Calculated properties

## MgCuGa (Pnma)
r²SCAN results
average volume per atom: 16 Å³ per atom

## PdIrGe2 (Pmc2_1)
PBEsol results
average volume per atom: 16 Å³ per atom

## ordered Hf0.5Zr0.5Mo2 (F-43m)
r²SCAN-L results
average volume per atom: 18 Å³ per atom

## MgNiAl (Pnma)
r²SCAN results
average volume per atom: 15 Å³ per atom

## Mn3Fe2Ni2 (Imm2)
PBEsol results
remark: doubtful
average volume per atom: 11 Å³ per atom

## TiPt3Ga (C2/c)
r²SCAN results
average volume per atom: 15 Å³ per atom

## Rb3CaPu2S6 (C2/m)
r²SCAN+rVV10 results
average volume per atom: 28 Å³ per atom

## Co4Ni5 (I4/mmm)
r²SCAN results
average volume per atom: 11 Å³ per atom

## Ca4In5Sn2 (P2/m)
r²SCAN results
average volume per atom: 27 Å³ per atom

## Ca3Hf2O7 (I4/mmm)
r²SCAN results
average volume per atom: 14 Å³ per atom

## Tl2Pa2Se5 (Cmce)
r²SCAN+rVV10 results
average volume per atom: 28 Å³ per atom

## LaYMnRh2 (Pmmm)
PBEsol results
average volume per atom: 20 Å³ per atom

## Au3GaSbBi (P2_1/m)
PBEsol results
average volume per atom: 22 Å³ per atom

## ZnCdSn3O8 (Cm)
HISS results
average volume per atom: 13 Å³ per atom

## distrontium stannate (Cmce), at 5 GPa
SCAN+rVV10 results
average volume per atom: 14 Å³ per atom

## ScInSeS (R3m)
r²SCAN results
average volume per atom: 24 Å³ per atom

## Mg2SeCl2 (P-3m1)
LDA results
average volume per atom: 21 Å³ per atom

## TiCoPt (I4mm)
r²SCAN results
average volume per atom: 14 Å³ per atom

## CrRuSb6 (C2/m)
r²SCAN+rVV10 results
average volume per atom: 26 Å³ per atom

## Ba2WCuO6 (I4/mmm)
SevenNet-0 (machine-learned potential) results
average volume per atom: 14 Å³ per atom
measured: Ba2WCuO6 (I4/m): volume = 13.37 Å³/atom (diffraction)

## KAg2Zn2Cl7 (R32)
r²SCAN+rVV10 results
average volume per atom: 34 Å³ per atom

## SrPd2ZnAl (I-4m2)
rSCAN results
average volume per atom: 20 Å³ per atom

## MgGa2SnN4 (I-42m)
r²SCAN results
average volume per atom: 13 Å³ per atom

## Ag2Cu2O3 (I4_1/amd), at 3 GPa
PBEsol results
remark: doubtful
average volume per atom: 13 Å³ per atom
measured: Ag2Cu2O3 (I41/amd) at ambient pressure: volume = 13.22 Å³/atom (diffraction)

## BaSn3O4 (P-62c)
WC results
average volume per atom: 19 Å³ per atom

## diindium trisulfide (Pbam)
r²SCAN+rVV10 results
average volume per atom: 24 Å³ per atom
measured: In2S3 (R-3c): volume = 21.83 Å³/atom (diffraction)

## copper monoiodide (C2/m)
rVV10 results
average volume per atom: 31 Å³ per atom
measured: CuI (F-43m): volume = 27.74 Å³/atom (diffraction)

## MnAlSi2 (Cmcm)
r²SCAN results
average volume per atom: 16 Å³ per atom

## Ca3BiClBr2 (P4/mmm)
optB88-vdW results
average volume per atom: 32 Å³ per atom

## cubic lanthanum sesquioxide
MACE-MPA-0 (machine-learned potential) results
average volume per atom: 19 Å³ per atom
measured: volume = 18.62 Å³/atom (diffraction)

## Rb2Fe2Cl7 (C2/m)
r²SCAN+U+rVV10 results
average volume per atom: 32 Å³ per atom

## Sr2LaCoO5 (C2)
r²SCAN+U results
average volume per atom: 14 Å³ per atom